Simulation summary

Crystal	Symmetry	System	experiment	Functional	Remark	Result
C₁₂H₁₉N₅O₂	P-1, no. 2	-	-	r2SCAN+rVV10	-	energy above hull 214 meV/atom; cohesive energy 4.53 eV/atom; density 1.49 g/cm³
Cs₂Sn₂Sb₂Te	C2/m, no. 12	-	-	r2SCAN+rVV10	-	states at the Fermi level 0.26 per eV per atom
protactinium diphosphide	P4/nmm, no. 129	-	-	r²SCAN	-	plasma frequency 4.22 eV; rms Fermi velocity 5.37 ×10⁵ m/s; resistivity times mean free path 16.0 ×10⁻¹⁶ Ω m²; lowest plasma frequency 1.69 eV; highest plasma frequency 5.03 eV; resistivity times mean free path along best axis 11.7 ×10⁻¹⁶ Ω m²
TiPd₃Au₄ intermetallic	Immm, no. 71	-	-	r²SCAN	-	field gradient Vzz (Ti) 1.44 ×10²¹ V/m²; field gradient's asymmetry (Ti) 0.45; quadrupole coupling size (Ti) 8.60 MHz; highest NQR line (Ti) 1.81 MHz
In₂Bi intermetallic	Cmcm, no. 63	-	-	r2SCAN+rVV10	-	states at Fermi level with spin-orbit coupling 0.42 per eV per atom
TiZnGaAl intermetallic	Pmmm, no. 47	-	-	r²SCAN	-	shear modulus 84.9 GPa; Young's modulus 205 GPa; Poisson ratio 0.21; density 5.85 g/cm³; hydrostatic bulk modulus 118 GPa; universal anisotropy index 0.01
Hg₃SeS₂	Cmc2₁, no. 36	hole transport	-	r2SCAN + SOC	The undoped crystal's own electrons and holes change the coefficient by 10 μV/K or more up to 10¹⁹ per cm³ at 300 K, up to 10²⁰ at 600 K and up to 10²⁰ at 900 K, and the second set's often at heavier doping and lower temperature too. Those values, of which some even have their sign reversed, hang on the gap, and on giving electrons and holes the same relaxation time. r2SCAN can close a real gap. HSE06 gives these bands a gap of 0.23 eV	highest power factor over relaxation time (with a coefficient of at least 100 microvolt per K, 300 K) 7.4 ×10¹⁰ W/(m K² s)
cesium rubidium lanthanum fluoride (Cs₂RbLaF₆)	P2₁/c, no. 14	-	-	r²SCAN	-	elastic constant (C44) 8.9 GPa; elastic constant (C55) 7.4 GPa; elastic constant (C66) 12.1 GPa; elastic constant (C15) 0.3 GPa; elastic constant (C25) -1.4 GPa; elastic constant (C35) 2.1 GPa
ZrTe₃O₈	Ia-3, no. 206	-	-	r²SCAN	-	formation energy -1.75 eV/atom
Mg₂GdAg intermetallic	I4/mmm, no. 139	-	-	MACE-MPA-0 (machine-learned potential)	-	formation energy -0.09 eV/atom
barium indium oxide (BaIn₂O₄)	P2₁/c, no. 14	-	volume = 14.68 Å³/atom (diffraction)	B3LYP	-	volume 15.3 Å³/atom
Sc₂NiRh intermetallic	P4/mmm, no. 123	-	-	r²SCAN	-	shear modulus 55.8 GPa; Young's modulus 147 GPa; Poisson ratio 0.31; density 6.49 g/cm³; hydrostatic bulk modulus 132 GPa; universal anisotropy index 0.03
LaCrSbO₆	Cc, no. 9	-	-	r2SCAN+U and HSE06	signs depend on the cell's orientation	piezoelectric stress coefficient (e11) -0.69 C/m²; piezoelectric stress coefficient (e12) -0.33 C/m²; piezoelectric stress coefficient (e13) -0.42 C/m²; piezoelectric stress coefficient (e15) -0.03 C/m²; piezoelectric stress coefficient (e24) 0.04 C/m²; piezoelectric stress coefficient (e26) -0.17 C/m²
Rb₄OBrCl	Cmcm, no. 63	-	-	r2SCAN + SOC	-	valence spin splitting 0.00 meV; valence spin splitting coefficient α 0.00 eV Å; conduction spin splitting 0.00 meV; conduction spin splitting coefficient α 0.00 eV Å
lanthanum scandium palladium silicide (LaScPd₅Si₂)	P4/mmm, no. 123	-	-	r²SCAN	-	permittivity at 633 nm (ε1) -1.8; permittivity at 633 nm (ε2) 27
WH₂Br₆	C2/c, no. 15	-	-	r2SCAN+U+rVV10	-	nearest neighbours (H–Br) 1.44 Å; nearest neighbours (W–Br) 2.44 Å
C49 hafnium disilicide	Cmcm, no. 63	under 16 GPa	HfSi2 (Cmcm): a = 3.677, b = 14.55, c = 3.649 Å (X-ray diffraction, on the paper's own axes); HfSi2 (orthorhombic, Cmcm) at ambient pressure: density = 8.03 g/cm³ (theoretical (X-ray) density)	r²SCAN	-	lattice constant a 3.561 Å; lattice constant b 13.87 Å; lattice constant c 3.560 Å; density 8.868 g/cm³; mean distance to the nearest neighbour 2.493 Å; shortest distance from Hf to its first shell of neighbours 2.604 Å
strontium palladium chromium oxide (SrPdCr₂O₈)	P-3, no. 147	-	-	r2SCAN and HSE06	has imaginary modes	electronic permittivity 4.44; refractive index 2.11; birefringence 0.187; reflectance below the gap 0.127; electronic polarisability 22.2 Å³ per formula unit; highest polar longitudinal frequency 1002 cm-1
C₁₈H₁₀F₆	P-1, no. 2	-	-	r2SCAN+rVV10	-	electrons per atom (filled shells, C 2p) 2.5; band centre from the valence band top (filled shells, C 2p) -5.89 eV; electrons per atom (filled shells, H 1s) 0.7; band centre from the valence band top (filled shells, H 1s) -6.79 eV; electrons per atom (filled shells, F 2p) 5.0; band centre from the valence band top (filled shells, F 2p) -7.06 eV
iron germanide (Fe₅Ge₂)	Ibam, no. 72	ε_biax = +2% in the (001) plane	-	HSE	-	density of states within about 0.4 eV of the Fermi level 0.366 states/eV per atom; spin polarisation near the Fermi level -30.84 %; largest spin moment on one atom 2.951 μB
Zr₈Fe₃Ni intermetallic	P422, no. 89	-	-	AM05	doubtful: it includes the strain energy of another functional's geometry	formation energy -0.20 eV/atom
cesium rhodium oxide (Cs₄RhO₄)	C2/m, no. 12	(0 1 0) face, d_slab = 6.6 Å	-	HISS	doubtful: it includes the strain energy of another functional's geometry	surface energy 0.34 J/m2
Sc3Al2N5	R-3m	-	-	r²SCAN	-	lowest optical phonon at the zone centre (negative if imaginary) 124.2 cm⁻¹
Au₇Ag₂In₂ intermetallic	C2/m, no. 12	(1 1 0) face, d_slab = 6.2 Å	-	HISS	doubtful: it includes the strain energy of another functional's geometry	surface energy 0.89 J/m2